LDA gives cubic Li3Sb [Fm-3m, #225] a calculated band gap of 0.76 eV. In the lab, it shows a band gap of 1.25 eV (β).
r2SCAN predicts that hexagonal SrRh3Pb2 [P6/mmm, #191] has a formation energy of -0.29 eV per atom.
r2SCAN predicts that cubic Sc2RhIr [Fm-3m, #225] has a formation energy of -1.11 eV per atom.
PBE predicts that hexagonal Hg [P63/mmc, #194] has a formation energy of -0.02 eV per atom.
r2SCAN gives rhombohedral Ga3AlAs4 [R3m, #160] a calculated widest gap near the Fermi level of 1.139 eV and a calculated gap between filled and empty levels of 1.139 eV. Measurements on Ga0.75Al0.25As (alloy, F-43m) find a band gap of 1.81 eV (film, 300 K, direct, reflectivity).
r2SCAN predicts that cubic DyGa3 [Pm-3m, #221] has a mean linear thermal expansion at 300 K in the full quasi-harmonic approximation by r2SCAN of 20.3 10⁻⁶/K and a share of the positive part of the expansion at 300 K that modes with a negative Grüneisen parameter cancel, by r2SCAN of 0.0 %.
PBE predicts that orthorhombic NaLi3GeO4 [Ama2, #40] has a density of 3.08 g/cm³, an energy above competing phases of 25 meV/atom and a cohesive energy of 4.35 eV/atom.
r²SCAN+rVV10 gives cubic SrI2 [Fm-3m, #225] a calculated band gap of 3.46 eV.
r²SCAN+rVV10 predicts that tetragonal Zr2TaTe2 [I4/mmm, #139] has a density of 8.47 g/cm³, an energy above competing phases of 144 meV/atom, a cohesive energy of 5.78 eV/atom and a states at Fermi level of 0.43 per eV per atom.
PBEsol gives rhombohedral perovskite LaAlO3 (at 4.5 GPa) a lowest optical phonon at the zone centre (negative if imaginary) of 28.75 cm⁻¹, a mean lattice thermal conductivity at 300 K of 9.103 W/(m K), a lattice thermal conductivity across the c axis at 300 K of 8.405 W/(m K), a lattice thermal conductivity along the c axis at 300 K of 10.50 W/(m K) and a mean lattice thermal conductivity at 300 K with a single isotope of each element of 9.112 W/(m K). Experiment gives LaAlO3 (R-3c) at ambient pressure a thermal conductivity of 0.32 W/(cm K) (single crystal, substrate at superconducting YBCO bolometer operating temperature), a thermal conductivity of 9 W/(m K) (295 K) and a thermal conductivity of 11.5 W/(m K) (295 K, dc heated bar).
GFN1-xTB (tight binding) gives orthorhombic Al3P2As [Imm2, #44] (on the lattice of Ga3P2As) a shear modulus (Hill average) of 32.36 GPa, a Young's modulus (Hill average) of 79.60 GPa, a Poisson's ratio (Hill average) of 0.230, a longitudinal speed of sound in a polycrystal of 5.923 km/s, a transverse speed of sound in a polycrystal of 3.507 km/s and an elastic Debye temperature of 407.2 K.
LDA predicts that trigonal Rb2Na [P-3m1, #164] has a density of states within about 0.4 eV of the Fermi level of 0.707 states/eV per atom.
LDA predicts that a two-dimensional structure of monoclinic MgZnCl4 [C2/m, #12] (4 layers) has a cleavage energy of 0.16 J/m².
PBEsol predicts that iodargyrite (AgI) has a formation energy of -0.35 eV per atom. Experimentally, it has a formation enthalpy of -64 kJ/mol (wurtzite).
r2SCAN predicts that tetragonal LiMoCrAl5 [P4/mmm, #123] has a volume of 14.7 Å³ per atom.
PET-OMat-S+D3(BJ) (machine-learned potential) predicts that 2H-SnS2 [P-3m1, #164] (remark: without LO-TO splitting) has a highest zone-center phonon frequency of 337 cm⁻¹. When it is measured, the highest zone-centre phonon is 339 cm⁻¹ (single crystal, room-temperature far-infrared reflectivity).